Experimentally, V2N (P-31m) has a standard entropy of 53.4 J/(mol K) (298 K). r²SCAN predicts that beta-V2N (space group P-31m) has a phonon contribution to the entropy (T = 50 K) of 0.9 J/(mol K), a phonon contribution to the entropy (T = 100 K) of 8.1 J/(mol K), a phonon contribution to the entropy (T = 200 K) of 29.7 J/(mol K), a phonon contribution to the entropy (T = 298 K) of 49.5 J/(mol K), a phonon contribution to the entropy (T = 600 K) of 93.6 J/(mol K) and a phonon contribution to the entropy (T = 1000 K) of 129.9 J/(mol K).
r2SCAN+rVV10 predicts that AlPSe4 (space group I222) has a phonon contribution to the entropy (T = 50 K) of 41.4 J/(mol K), a phonon contribution to the entropy (T = 100 K) of 89.4 J/(mol K), a phonon contribution to the entropy (T = 200 K) of 160.8 J/(mol K), a phonon contribution to the entropy (T = 298 K) of 211.8 J/(mol K), a phonon contribution to the entropy (T = 600 K) of 310.2 J/(mol K) and a phonon contribution to the entropy (T = 1000 K) of 385.2 J/(mol K).
r²SCAN gives Pd2CoTe2 (space group Ibam, #72) a phonon contribution to the entropy (T = 50 K) of 25.5 J/(mol K), a phonon contribution to the entropy (T = 100 K) of 75.0 J/(mol K), a phonon contribution to the entropy (T = 200 K) of 146.5 J/(mol K), a phonon contribution to the entropy (T = 298 K) of 193.5 J/(mol K), a phonon contribution to the entropy (T = 600 K) of 278.5 J/(mol K) and a phonon contribution to the entropy (T = 1000 K) of 342.0 J/(mol K).
r2SCAN+rVV10 gives CaSr5Te6 (space group C2/m, #12) a phonon contribution to the entropy (T = 50 K) of 89 J/(mol K), a phonon contribution to the entropy (T = 100 K) of 232 J/(mol K), a phonon contribution to the entropy (T = 200 K) of 419 J/(mol K), a phonon contribution to the entropy (T = 298 K) of 534 J/(mol K), a phonon contribution to the entropy (T = 600 K) of 742 J/(mol K) and a phonon contribution to the entropy (T = 1000 K) of 894 J/(mol K).
r2SCAN+rVV10 predicts that KDy2Cl7 (space group P21/c) has a phonon contribution to the entropy (T = 50 K) of 58 J/(mol K), a phonon contribution to the entropy (T = 100 K) of 145 J/(mol K), a phonon contribution to the entropy (T = 200 K) of 282 J/(mol K), a phonon contribution to the entropy (T = 298 K) of 373 J/(mol K), a phonon contribution to the entropy (T = 600 K) of 543 J/(mol K) and a phonon contribution to the entropy (T = 1000 K) of 669 J/(mol K).
r2SCAN+U gives Ni2MgTeO6 (space group P21/c, #14) a phonon contribution to the entropy (T = 50 K) of 8 J/(mol K), a phonon contribution to the entropy (T = 100 K) of 38 J/(mol K), a phonon contribution to the entropy (T = 200 K) of 112 J/(mol K), a phonon contribution to the entropy (T = 298 K) of 178 J/(mol K), a phonon contribution to the entropy (T = 600 K) of 326 J/(mol K) and a phonon contribution to the entropy (T = 1000 K) of 447 J/(mol K).
r²SCAN gives AlAu (space group Pnma, #62) a phonon contribution to the entropy (T = 50 K) of 12.4 J/(mol K), a phonon contribution to the entropy (T = 100 K) of 29.6 J/(mol K), a phonon contribution to the entropy (T = 200 K) of 56.2 J/(mol K), a phonon contribution to the entropy (T = 298 K) of 74.2 J/(mol K), a phonon contribution to the entropy (T = 600 K) of 107.8 J/(mol K) and a phonon contribution to the entropy (T = 1000 K) of 133.0 J/(mol K).
r²SCAN predicts that Cu2Mg2Sr3P4 (space group P-3m1, #164) has a phonon contribution to the entropy (T = 50 K) of 26 J/(mol K), a phonon contribution to the entropy (T = 100 K) of 103 J/(mol K), a phonon contribution to the entropy (T = 200 K) of 240 J/(mol K), a phonon contribution to the entropy (T = 298 K) of 338 J/(mol K), a phonon contribution to the entropy (T = 600 K) of 520 J/(mol K) and a phonon contribution to the entropy (T = 1000 K) of 659 J/(mol K).
r²SCAN predicts that Pd3Ca2O8 (space group R-3m, #166) has a phonon contribution to the entropy (T = 50 K) of 10 J/(mol K), a phonon contribution to the entropy (T = 100 K) of 42 J/(mol K), a phonon contribution to the entropy (T = 200 K) of 130 J/(mol K), a phonon contribution to the entropy (T = 298 K) of 214 J/(mol K), a phonon contribution to the entropy (T = 600 K) of 406 J/(mol K) and a phonon contribution to the entropy (T = 1000 K) of 563 J/(mol K).
r2SCAN+rVV10 gives TiSe3 (space group P21/m) a phonon contribution to the entropy (T = 50 K) of 16.8 J/(mol K), a phonon contribution to the entropy (T = 100 K) of 50.0 J/(mol K), a phonon contribution to the entropy (T = 200 K) of 102.8 J/(mol K), a phonon contribution to the entropy (T = 298 K) of 139.2 J/(mol K), a phonon contribution to the entropy (T = 600 K) of 206.4 J/(mol K) and a phonon contribution to the entropy (T = 1000 K) of 256.8 J/(mol K).
r²SCAN gives chalcopyrite InAgS2 a phonon contribution to the entropy (T = 50 K) of 30.8 J/(mol K), a phonon contribution to the entropy (T = 100 K) of 64.8 J/(mol K), a phonon contribution to the entropy (T = 200 K) of 116.4 J/(mol K), a phonon contribution to the entropy (T = 298 K) of 152.0 J/(mol K), a phonon contribution to the entropy (T = 600 K) of 218.8 J/(mol K) and a phonon contribution to the entropy (T = 1000 K) of 269.2 J/(mol K).
r2SCAN+rVV10 predicts that NbAg3Se2S2 (space group Cmm2, #35) has a phonon contribution to the entropy (T = 50 K) of 60.8 J/(mol K), a phonon contribution to the entropy (T = 100 K) of 130.4 J/(mol K), a phonon contribution to the entropy (T = 200 K) of 236.0 J/(mol K), a phonon contribution to the entropy (T = 298 K) of 308.0 J/(mol K), a phonon contribution to the entropy (T = 600 K) of 442.4 J/(mol K) and a phonon contribution to the entropy (T = 1000 K) of 543.2 J/(mol K).
r2SCAN+rVV10 gives ordered W0.5Mo0.5Te1.5Se0.5 (space group P3m1, #156) a phonon contribution to the entropy (T = 50 K) of 11.4 J/(mol K), a phonon contribution to the entropy (T = 100 K) of 35.7 J/(mol K), a phonon contribution to the entropy (T = 200 K) of 76.2 J/(mol K), a phonon contribution to the entropy (T = 298 K) of 103.5 J/(mol K), a phonon contribution to the entropy (T = 600 K) of 154.2 J/(mol K) and a phonon contribution to the entropy (T = 1000 K) of 192.0 J/(mol K).
Measurements on Ho2O3 (Ia-3) find a standard entropy of 158.2 J/(mol K) (298.15 K, evaluated compilation). r²SCAN predicts that Ho2O3 (space group C2/m, #12) has a phonon contribution to the entropy (T = 50 K) of 10.5 J/(mol K), a phonon contribution to the entropy (T = 100 K) of 33.5 J/(mol K), a phonon contribution to the entropy (T = 200 K) of 78.5 J/(mol K), a phonon contribution to the entropy (T = 298 K) of 115.5 J/(mol K), a phonon contribution to the entropy (T = 600 K) of 193.5 J/(mol K) and a phonon contribution to the entropy (T = 1000 K) of 255.0 J/(mol K).
r2SCAN+rVV10 predicts that HgCdSe2 (space group P3m1) has a phonon contribution to the entropy (T = 50 K) of 47.2 J/(mol K), a phonon contribution to the entropy (T = 100 K) of 91.6 J/(mol K), a phonon contribution to the entropy (T = 200 K) of 151.6 J/(mol K), a phonon contribution to the entropy (T = 298 K) of 189.6 J/(mol K), a phonon contribution to the entropy (T = 600 K) of 258.0 J/(mol K) and a phonon contribution to the entropy (T = 1000 K) of 308.8 J/(mol K).
r²SCAN predicts that Ru7W (space group P-6m2, #187) has a phonon contribution to the entropy (T = 50 K) of 10.4 J/(mol K), a phonon contribution to the entropy (T = 100 K) of 59.2 J/(mol K), a phonon contribution to the entropy (T = 200 K) of 159.2 J/(mol K), a phonon contribution to the entropy (T = 298 K) of 231.2 J/(mol K), a phonon contribution to the entropy (T = 600 K) of 364.8 J/(mol K) and a phonon contribution to the entropy (T = 1000 K) of 465.6 J/(mol K).
r2SCAN+rVV10 gives AuIn5Se8 (space group F-43m) a phonon contribution to the entropy (T = 50 K) of 108 J/(mol K), a phonon contribution to the entropy (T = 100 K) of 252 J/(mol K), a phonon contribution to the entropy (T = 200 K) of 458 J/(mol K), a phonon contribution to the entropy (T = 298 K) of 589 J/(mol K), a phonon contribution to the entropy (T = 600 K) of 829 J/(mol K) and a phonon contribution to the entropy (T = 1000 K) of 1007 J/(mol K).
r²SCAN gives CuBa2F6 (space group Cmce, #64) a phonon contribution to the entropy (T = 50 K) of 30.6 J/(mol K), a phonon contribution to the entropy (T = 100 K) of 91.8 J/(mol K), a phonon contribution to the entropy (T = 200 K) of 198.9 J/(mol K), a phonon contribution to the entropy (T = 298 K) of 275.4 J/(mol K), a phonon contribution to the entropy (T = 600 K) of 423.0 J/(mol K) and a phonon contribution to the entropy (T = 1000 K) of 536.4 J/(mol K).
r²SCAN predicts that RhCrAs (space group P-62m, #189) has a phonon contribution to the entropy (T = 50 K) of 8.1 J/(mol K), a phonon contribution to the entropy (T = 100 K) of 30.9 J/(mol K), a phonon contribution to the entropy (T = 200 K) of 70.5 J/(mol K), a phonon contribution to the entropy (T = 298 K) of 97.8 J/(mol K), a phonon contribution to the entropy (T = 600 K) of 148.5 J/(mol K) and a phonon contribution to the entropy (T = 1000 K) of 186.3 J/(mol K).
r2SCAN+rVV10 predicts that Sc2TeSe2 (space group Immm, #71) has a phonon contribution to the entropy (T = 50 K) of 24.0 J/(mol K), a phonon contribution to the entropy (T = 100 K) of 67.5 J/(mol K), a phonon contribution to the entropy (T = 200 K) of 136.5 J/(mol K), a phonon contribution to the entropy (T = 298 K) of 182.0 J/(mol K), a phonon contribution to the entropy (T = 600 K) of 267.0 J/(mol K) and a phonon contribution to the entropy (T = 1000 K) of 330.0 J/(mol K).
r²SCAN gives WTaAgO6 (space group R3, #146) a phonon contribution to the entropy (T = 50 K) of 18.9 J/(mol K), a phonon contribution to the entropy (T = 100 K) of 61.2 J/(mol K), a phonon contribution to the entropy (T = 200 K) of 142.2 J/(mol K), a phonon contribution to the entropy (T = 298 K) of 206.1 J/(mol K), a phonon contribution to the entropy (T = 600 K) of 342.0 J/(mol K) and a phonon contribution to the entropy (T = 1000 K) of 450.9 J/(mol K).
When AlCuO2 (R-3m) is measured, the standard entropy is 67 J/(mol K) (298 K). r²SCAN gives delafossite AlCuO2 (space group R-3m, #166) a phonon contribution to the entropy (T = 50 K) of 3.6 J/(mol K), a phonon contribution to the entropy (T = 100 K) of 14.8 J/(mol K), a phonon contribution to the entropy (T = 200 K) of 40.0 J/(mol K), a phonon contribution to the entropy (T = 298 K) of 64.4 J/(mol K), a phonon contribution to the entropy (T = 600 K) of 121.6 J/(mol K) and a phonon contribution to the entropy (T = 1000 K) of 169.2 J/(mol K).
r²SCAN gives ScAgSeS (space group R3m, #160) a phonon contribution to the entropy (T = 50 K) of 26.8 J/(mol K), a phonon contribution to the entropy (T = 100 K) of 61.2 J/(mol K), a phonon contribution to the entropy (T = 200 K) of 114.4 J/(mol K), a phonon contribution to the entropy (T = 298 K) of 150.8 J/(mol K), a phonon contribution to the entropy (T = 600 K) of 218.0 J/(mol K) and a phonon contribution to the entropy (T = 1000 K) of 268.4 J/(mol K).
r2SCAN+U predicts that MnBi2CaO6 (space group R3, #146) has a phonon contribution to the entropy (T = 50 K) of 26 J/(mol K), a phonon contribution to the entropy (T = 100 K) of 72 J/(mol K), a phonon contribution to the entropy (T = 200 K) of 161 J/(mol K), a phonon contribution to the entropy (T = 298 K) of 235 J/(mol K), a phonon contribution to the entropy (T = 600 K) of 390 J/(mol K) and a phonon contribution to the entropy (T = 1000 K) of 513 J/(mol K).
r2SCAN+U gives MoInO4 (space group Cmmm, #65) a phonon contribution to the entropy (T = 50 K) of 6.6 J/(mol K), a phonon contribution to the entropy (T = 100 K) of 26.4 J/(mol K), a phonon contribution to the entropy (T = 200 K) of 72.6 J/(mol K), a phonon contribution to the entropy (T = 298 K) of 113.4 J/(mol K), a phonon contribution to the entropy (T = 600 K) of 202.8 J/(mol K) and a phonon contribution to the entropy (T = 1000 K) of 275.4 J/(mol K).
r2SCAN+U predicts that CrGaO3 (space group C2/c, #15) has a phonon contribution to the entropy (T = 50 K) of 2.5 J/(mol K), a phonon contribution to the entropy (T = 100 K) of 14.0 J/(mol K), a phonon contribution to the entropy (T = 200 K) of 46.0 J/(mol K), a phonon contribution to the entropy (T = 298 K) of 77.0 J/(mol K), a phonon contribution to the entropy (T = 600 K) of 149.0 J/(mol K) and a phonon contribution to the entropy (T = 1000 K) of 209.0 J/(mol K).
r²SCAN predicts that Cu2Y2O2TeS (space group P4mm, #99) has a phonon contribution to the entropy (T = 50 K) of 32.8 J/(mol K), a phonon contribution to the entropy (T = 100 K) of 92.0 J/(mol K), a phonon contribution to the entropy (T = 200 K) of 186.4 J/(mol K), a phonon contribution to the entropy (T = 298 K) of 253.6 J/(mol K), a phonon contribution to the entropy (T = 600 K) of 384.0 J/(mol K) and a phonon contribution to the entropy (T = 1000 K) of 484.0 J/(mol K).
r²SCAN predicts that ordered FeSe0.5S1.5 (space group Pm, #6) has a phonon contribution to the entropy (T = 50 K) of 1.2 J/(mol K), a phonon contribution to the entropy (T = 100 K) of 9.6 J/(mol K), a phonon contribution to the entropy (T = 200 K) of 36.0 J/(mol K), a phonon contribution to the entropy (T = 298 K) of 59.1 J/(mol K), a phonon contribution to the entropy (T = 600 K) of 106.8 J/(mol K) and a phonon contribution to the entropy (T = 1000 K) of 144.0 J/(mol K).
r²SCAN predicts that YBS3 (space group P21/c, #14) has a phonon contribution to the entropy (T = 50 K) of 9.5 J/(mol K), a phonon contribution to the entropy (T = 100 K) of 35.5 J/(mol K), a phonon contribution to the entropy (T = 200 K) of 85.0 J/(mol K), a phonon contribution to the entropy (T = 298 K) of 123.0 J/(mol K), a phonon contribution to the entropy (T = 600 K) of 199.5 J/(mol K) and a phonon contribution to the entropy (T = 1000 K) of 261.0 J/(mol K).
r²SCAN predicts that SrZn2N2 (space group P-3m1) has a phonon contribution to the entropy (T = 50 K) of 8.5 J/(mol K), a phonon contribution to the entropy (T = 100 K) of 34.0 J/(mol K), a phonon contribution to the entropy (T = 200 K) of 85.0 J/(mol K), a phonon contribution to the entropy (T = 298 K) of 124.5 J/(mol K), a phonon contribution to the entropy (T = 600 K) of 204.5 J/(mol K) and a phonon contribution to the entropy (T = 1000 K) of 267.0 J/(mol K).
r²SCAN predicts that LiAlSiO4·H2O (space group Pna21, #33) has a phonon contribution to the entropy (T = 50 K) of 8 J/(mol K), a phonon contribution to the entropy (T = 100 K) of 31 J/(mol K), a phonon contribution to the entropy (T = 200 K) of 85 J/(mol K), a phonon contribution to the entropy (T = 298 K) of 136 J/(mol K), a phonon contribution to the entropy (T = 600 K) of 258 J/(mol K) and a phonon contribution to the entropy (T = 1000 K) of 366 J/(mol K).
r2SCAN+rVV10 gives BiAlS3 (space group P21/c) a phonon contribution to the entropy (T = 50 K) of 20.5 J/(mol K), a phonon contribution to the entropy (T = 100 K) of 52.5 J/(mol K), a phonon contribution to the entropy (T = 200 K) of 109.0 J/(mol K), a phonon contribution to the entropy (T = 298 K) of 151.5 J/(mol K), a phonon contribution to the entropy (T = 600 K) of 233.0 J/(mol K) and a phonon contribution to the entropy (T = 1000 K) of 296.0 J/(mol K).